Measured properties

- Tl4CdI6 (P4/mnc, 22 atoms per cell, 293 K, diffraction): unit cell volume (experimental) 818.4 Å³
- Mn5PB2 (I4/mcm, 32 atoms per cell, powder): unit cell volume (experimental) 322 Å³
- ScGaNi2 (Fm-3m, Z = 4, diffraction): unit cell volume (experimental) 218.7 Å³
- Na2Nb4O11 (Cc, 68 atoms per cell, 300 K, diffraction): unit cell volume (experimental) 818.9 Å³
- LiOH (tetragonal, P4/nmm, Z = 2): unit cell volume (experimental) 54.82 Å³
- NbC (rock salt, Fm-3m, Z = 4): unit cell volume (experimental) 89.74 Å³
- CoS2 (Pa-3, Z = 4): unit cell volume (experimental) 169.9 Å³
- NH4H2PO4 (I-42d, 48 atoms per cell): unit cell volume (experimental) 424.7 Å³
- Al2La (C15 (Cu2Mg type), Fd-3m, 24 atoms per cell, diffraction): unit cell volume (experimental) 547.3 Å³
- HfN (cubic, Fm-3m, 8 atoms per cell, 298 K, X-ray diffraction): unit cell volume (experimental) 91.84 Å³
- Zr5GaSn3 (P63/mcm, 18 atoms per cell, diffraction): unit cell volume (experimental) 381.8 Å³
- PuZn2 (Cu2Mg type, Fd-3m, 24 atoms per cell, Zn-rich): unit cell volume (experimental) 464.9 Å³
- Hg3Te2Br2 (I213, Z = 4, diffraction): unit cell volume (experimental) 868.3 Å³
- Al2CrS4 (spinel structure, Fd-3m, Z = 8): unit cell volume (experimental) 970.3 Å³
- In6ReO12 (R-3, hexagonal axes, 57 atoms per cell, single crystal, single-crystal X-ray diffraction): unit cell volume (experimental) 697 Å³
- TiF2 (Fm-3m, Z = 4, diffraction): unit cell volume (experimental) 137 Å³
- HgMg (B2 (CsCl type), Pm-3m, 2 atoms per cell): unit cell volume (experimental) 40.78 Å³
- PbVO3Cl (Pnma, 24 atoms per cell, 295 K, powder X-ray diffraction): unit cell volume (experimental) 379.4 Å³
- Y2Cu2O5 (Pna21, 36 atoms per cell, diffraction): unit cell volume (experimental) 469.8 Å³
- RbNiF3 (Pm-3m, 5 atoms per cell): unit cell volume (experimental) 67.62 Å³
- YbAl2 (Cu2Mg type, Fd-3m, Z = 8): unit cell volume (experimental) 488.7 Å³
- Gd3Sn3Au7 (P63/m, 26 atoms per cell, 296 K, diffraction): unit cell volume (experimental) 546.2 Å³
- FeH9C5N2Cl4 (P212121, 84 atoms per cell, 100 K, diffraction): unit cell volume (experimental) 1139 Å³
- LaCrO3 (orthorhombic GdFeO3-type perovskite, Pnma, Z = 4, 300 K, Pnma setting, powder XRD): unit cell volume (experimental) 234.5 Å³